| crystal | symmetry | case | method | remark | result | experimental value |
|---|---|---|---|---|---|---|
| K₂Mg₃Br₈ | #12 | - | DFT-HSE06 | - | computed direct band gap 5.33 eV; computed band gap in the presence of spin-orbit coupling 5.18 eV | - |
| In(001) (I4/mmm)/Pd₂B(010) (Pnnm) junction | - | - | r2SCAN+rVV10 | - | work of interfacial separation 2.06 J m⁻²; minimum distance across the interface d_min 2.62 Å; ΔΦ (In relative to Pd₂B) -0.460 eV | - |
| K₂BaSrI₆ | #12 | - | DFT-r2SCAN | - | formation energy per atom -2.03 eV/atom | - |
| KCrF₃ | #12 | - | r2SCAN+U | - | antiferromagnetic transition temperature 76 K; mean-field ordering temperature 134 K; paramagnetic Curie–Weiss temperature 115 K | Néel temperature 79.5 K (where incommensurate order sets in, from the heat capacity, on a polycrystal); KCrF3 (I4/mcm): Curie-Weiss temperature 2.7 K (magnetic susceptibility) |
| KIn₃As₂Se₂ | #115 | - | DFT-PBEsol | without LO-TO splitting | top zone-centre optical mode 225 cm^-1 | - |
| chalcopyrite MgSiAs₂ | - | n-type conduction | r2SCAN with spin–orbit coupling | - | S at carrier concentration 1e+18 cm⁻³ and T = 300 K -360 μV K⁻¹; S at carrier concentration 1e+19 cm⁻³ and T = 300 K -175 μV K⁻¹; S at carrier concentration 1e+20 cm⁻³ and T = 300 K -61 μV K⁻¹ | - |
| AgMn(PO₄)₂ | #12 | - | r2SCAN+U | elastically unstable | elastic stiffness C46 55.2 GPa | - |
| Na₅FeO₄ | #61 | - | r2SCAN+U shifted to the HSE06 gap | - | lowest photon energy with direct absorption coefficient α_dir ≥ 1 μm⁻¹ 3.51 eV; computed optical absorption onset relative to E_g 0.05 eV; lowest photon energy with direct absorption coefficient α_dir ≥ 10 μm⁻¹ 4.68 eV; direct absorption coefficient at 589 nm 0.00 per μm; η_max of an ideal 0.5 μm thick solar cell (direct transitions only) 1.2 % | - |